DFT results

We ran DFT-r2SCAN on Al2 Cu1 Fe1 Rh2 Ti2 in P-4m2, no. 115 and found that its mean Bader effective charge QB of Ti is 1.43 e, its mean Bader effective charge QB of Fe is -0.82 e, its mean Bader effective charge QB of Rh is -2.23 e, its mean Bader effective charge QB of Cu is -0.81 e and its mean Bader effective charge QB of Al is 1.62 e.
We ran DFT-r2SCAN on the Se 3d core level of rhombohedral Bi2Se3 in R-3m (reference: 2H-NbSe2, in space group 194) and found that its BE relative to the VBM is 53.17 eV, its ΔBE is 0.07 eV, its initial-state shift is 0.03 eV and its final-state contribution to the core-level shift is 0.04 eV.
When B4 Cu3 O11 Pb2 in P2/c, no. 13 is calculated with r²SCAN+U, the B 2p PDOS per atom integrated over occupied states is 1.0, the occupied B 2p band center relative to the valence band maximum is -5.56 eV, the O 2p PDOS per atom integrated over occupied states is 5.0 and the occupied O 2p band center relative to the valence band maximum is -3.63 eV.
We ran r²SCAN+rVV10 on Tl4SnTe3 (thallium tin telluride) in I4/mcm, no. 140 and found that its ΔE(VB1–VB2) is 0.16 eV.
We ran r²SCAN+rVV10 on Hg2 Mg1 S1 Te2 in Cmc21, no. 36 and found that its bulk modulus K is 46 GPa.
We ran r²SCAN+rVV10 on Cd2TeSe in I-42d and found that its formation energy per atom is -0.61 eV atom⁻¹.
We ran DFT-r2SCAN on Zr3PtAl3Si2 (zirconium platinum aluminum silicide) in P-62m, no. 189 and found that its Al quadrupolar coupling constant CQ (absolute value) is 5.37 MHz, its highest NQR transition frequency for Al is 1.59 MHz, its principal EFG component Vzz at the Si site is -2.38 ×10²¹ V/m² and its Si quadrupolar asymmetry parameter ηQ is 0.00.
When S1 Si1 Te1 in P21/c, no. 14 is calculated with Boltzmann equation in r²SCAN+rVV10, the off-diagonal share of the lattice thermal conductivity at 300 K from r2SCAN Boltzmann transport is 2.98 %, the anisotropy factor κ_lat(max)/κ_lat(min) at T = 300 K from the BTE with the r2SCAN meta-GGA is 4.06, the κ_lat along the lowest-conductivity axis (T = 300 K, BTE, r²SCAN) is 0.79 W m⁻¹ K⁻¹, the ⟨Γ/ω⟩ (phonon BTE, r2SCAN, 300 K) is 1.34 % and the Tr(κL)/3 at 300 K from DFT (r2SCAN) and the Boltzmann transport equation is 1.91 W m⁻¹ K⁻¹.
When F18 In1 Sb3 in P-3c1, no. 165 is calculated with r²SCAN+rVV10, the mean Bader effective charge QB of In is 2.27 e, the mean Bader effective charge QB of Sb is 3.39 e and the mean Bader effective charge QB of F is -0.69 e.
We ran HSE06 + SOC on p-type transport in Zn3Mo2O9 (zinc molybdenum oxide) in P21/m, no. 11 and found that its thermopower S with 1e+18 carriers/cm³ at 300 K is 623 uV/K, its thermopower S with 1e+19 carriers/cm³ at 300 K is 425 uV/K, its thermopower S with 1e+20 carriers/cm³ at 300 K is 232 uV/K and its thermopower S with 1e+21 carriers/cm³ at 300 K is 65 uV/K.
We ran DFT-r2SCAN on Ba2OsO6 (barium osmium oxide) in P-3m1, no. 164 and found that its crystal elongation from the Wulff construction is 1, its Wulff shape flatness is 1.4, its proportion of the equilibrium particle surface occupied by the dominant facet type is 49 %, its weighted surface energy of the Wulff shape is 0.55 J/m^2, its ΔEf (5 nm particle) is -2.058 eV atom⁻¹ and its sphericity of the Wulff shape is 0.90.
When Pm-3m AuZn(110) on I-42d AgInSe2(101) is calculated with r²SCAN+rVV10, the minimum distance across the interface d_min is 2.51 Å and the interface dipole Δ is 0.06 eV.
We ran DFT-r2SCAN on In2AlGa3P6 (indium aluminum gallium phosphide) in P1, no. 1 and found that its formation energy per atom is -0.50 eV atom⁻¹.
When the (10-10) facet of Zr3N2 (zirconium nitride) in R-3c, no. 167 is calculated with r²SCAN+rVV10, the E_surf is 2.56 J/m^2.
We ran r²SCAN+rVV10 on Tl3SeBr in C2/m and found that its minimum thallium–selenium bond distance d_min is 2.96 Å and its minimum thallium–bromine bond distance d_min is 3.31 Å.
When NpFe2Si2 (neptunium iron silicide) in I4/mmm, no. 139 is calculated with DFT-r2SCAN, the plasma frequency is 2.26 eV, the √⟨v_F²⟩ is 2.68 ×10⁵ m/s, the resistivity–mean free path product (ρλ) is 26.8 ×10⁻¹⁶ Ω m², the ħω_p,min is 2.18 eV, the largest principal value of ωp is 2.40 eV and the ρ × λ (best axis) is 23.0 ×10⁻¹⁶ Ω m².
When Hf2 N2 O1 in P1, no. 1 is calculated with DFT-r2SCAN, the cohesion energy calculated with SO coupling is 7.36 eV atom⁻¹.
When C4 Si1 Ti1 W2 in P3m1, no. 156 is calculated with DFT-HSE06 (remark: without LO-TO splitting), the highest Γ-point phonon frequency is 762 cm⁻¹.
When CaAu intermetallic in Pnma, no. 62 is calculated with DFT-r2SCAN, the DOS(EF) is 0.48 per eV per atom.
When Sr3GeN3 in R-3 is calculated with DFT-r2SCAN, the net magnetic moment μ is 0.00 μB/atom.
Measurements on unstrained Co2C (Pnnm) find a volume of 9.38 Å³/atom (diffraction). We ran LAK on Co2C (cobalt carbide) in Pnnm, no. 58 (-0.75% equibiaxial strain in (001)) and found that its volume is 9.1 A^3/atom.
We ran r²SCAN+rVV10 on cubic Nb3Ge(110) deposited on orthorhombic Ca2Ga2O5(010) (remark: this method failed a lab check: work of separation) and found that its ideal work of separation is 3.07 J/m^2.
We ran DFT-HSE06 on TlCrPa2O8 in Cmmm and found that its computed smallest direct gap is 3.06 eV and its computed fundamental gap including spin–orbit effects is 3.03 eV.
When Ba8In8O19 (barium indium oxide) in Cm, no. 8 is calculated with DFT-r2SCAN, the Fröhlich polaron constant α of conduction electrons is 2.05, the stabilisation energy of the electron polaron is 105 meV, the electron polaron effective mass is 0.79 m_e and the effective LO phonon energy ħω_LO is 50 meV.